Computed values

Crystal; Space group; System; experiment; Method; Result
Cr3 K1 Mn2 Te8; C2/m; -; -; r2SCAN+rVV10; "mean net atomic charge of K from Bader analysis 0.83 e; mean net atomic charge of Mn from Bader analysis 0.96 e; mean net atomic charge of Cr from Bader analysis 0.98 e; mean net atomic charge of Te from Bader analysis -0.71 e"
S1 Sb2 Sc3; Immm; -; -; r²SCAN; lowest zone-center optical phonon frequency (negative if imaginary) 72.73 cm^-1
O5 Sc1 Ti2; Cc; -; -; r2SCAN+U; stiffness coefficient c46 3.2 GPa
NbN(100) [Fm-3m]/Ge2Sb2Te5(0001) [P-3m1] junction; -; -; -; r2SCAN+rVV10; "closest atomic contact across the interface 3.07 Å; interface dipole Δ -0.87 eV"
Na2 O7 Si2 Zn2; C2221; -; -; r²SCAN; "ρ_calc 3.59 g/cc; decomposition energy ΔEd (compound minus competing phases) 8 meV atom⁻¹; E_coh per atom 5.05 eV/atom"
Ca2 F8 Np1; I4/mmm; -; -; r2SCAN shifted to the HSE06 gap; "long-wavelength refractive index 1.49; high-frequency relative permittivity 2.23; index of refraction at 589 nm 1.50; Δn (long-wavelength limit) 0.015; Δn at 589 nm 0.016; Vd 81"
Au12 Cu1 In3; P4/mmm; Pb replacing In (site 1 of 2), on 1 of 6 sublattice sites; -; PET-OMAD-S (machine-learned potential); substitutional energy 0.90 eV
Gd1 Pb1; P4/mmm; -; -; r²SCAN; atomic volume 28.4 Å3/atom
As2 C2 Hf1 Ti3; P3m1; (11-20) surface, 6.4 Å thick layer; -; r2SCAN+SOC; density of states within about 0.2 eV of the Fermi energy 0.594 states/eV per atom
Au4 Ta1; I4/mmm; -; -; GGA-PBEsol; B0 187 GPa
Cl4 Cu1 Mg1; P21/c; -; -; r2SCAN+rVV10; "in-plane electron effective mass 28 m0; density-of-states mass of conduction electrons 16 m0; effective density of states in the conduction band at 300 K 1.6e+21 cm⁻³; gap to the next-higher conduction band in the same spin channel 0.00 eV; hole effective mass mp* 3.5 m0; in-plane hole mass 2.4 m0"
Cu2 In1 La3; P4/mmm; -; -; r²SCAN; "occupation n_5d per La atom 2.3; EF-referenced center of mass of the occupied La 5d partial DOS -1.78 eV; occupation n_4f per La atom 0.2; EF-referenced center of mass of the occupied La 4f partial DOS -1.28 eV; occupation n_3d per Cu atom 9.7; EF-referenced center of mass of the occupied Cu 3d partial DOS -3.02 eV"
calcium indium sulfide (CaIn2S4); Cccm; -; -; LDA; directionally averaged hole effective mass (harmonic mean) 0.714 m0
Hf3 N4 Zr2; C2/m; +1.2% (001) biaxial strain; -; r²SCAN; "lattice parameter a 10.72 Å; unit-cell parameter b 3.237 Å; c-axis length 7.902 Å; ρ_calc 10.79 g/cc; mean nearest-neighbour distance 2.226 Å; shortest N nearest-neighbour distance 2.198 Å"
Sr2V0.875Ti0.125O4; I4/mmm; random solid solution; -; r2SCAN+U; site-averaged size of the atomic-sphere spin moment on vanadium 0.77 Bohr magnetons
Cu1 Fe2 Ir9; P4/mmm; -; -; r2SCAN with spin–orbit coupling; "local orbital moment on Cu for spin quantisation along the c axis -0.003 Bohr magnetons; Cu orbital moment for magnetization along the a axis -0.001 Bohr magnetons"
aluminium nitride (AlN); -; Au_i diffusion, -1 charge state; -; r²SCAN; "energy barrier for migration within the (0 0 1) plane 0.47 eV; upper bound on the 3D migration barrier 1.94 eV"
Al3 In2 N7 Sc2; I4/mmm; -; -; GGA-PBEsol; atomic volume 10.6 Å3/atom
C18H16Cl2N4Pd; P-1; at 0.5 GPa; C18H16Cl2N4Pd (P-1) at ambient pressure: volume 10.83 Å³/atom (293 K, diffraction); rVV10; atomic volume 10.0 Å3/atom
Cl6 Mg1 Ti1 Tl1; Cc; -; -; r2SCAN+U+rVV10; "Vzz(Ti) 8.82 ×10²¹ V/m²; Ti-site field-gradient asymmetry parameter 0.39; size of the Ti NMR quadrupolar coupling CQ 52.7 MHz; highest Ti NQR frequency 11.1 MHz"
alpha-eucryptite (LiAlSiO4); -; -; -; r²SCAN; "electron Fröhlich coupling constant 1.84; binding energy of the electron polaron 176 meV; effective mass of the electron polaron 0.71 m0; valence-band Fröhlich constant 6.00; mean LO phonon frequency ωLO 93 meV"
Al2 Ga1 P3; Cc; antisite Ga on the Al sublattice, 4a position (0.5, 0.08, 0.5), optimal growth conditions for forming this defect; -; r2SCAN with HSE06 band edges; E_f(q = 0, EF = E_VBM) 0.00 eV
Y3Ag3Zn2; P-62m; -; -; r²SCAN; "dip position in the reflection spectrum 650 nm; R_min at the reflectivity dip 50 %"
B3 Rh7; P63mc; (10-12) surface; -; r²SCAN; specific surface energy 2.24 J m-2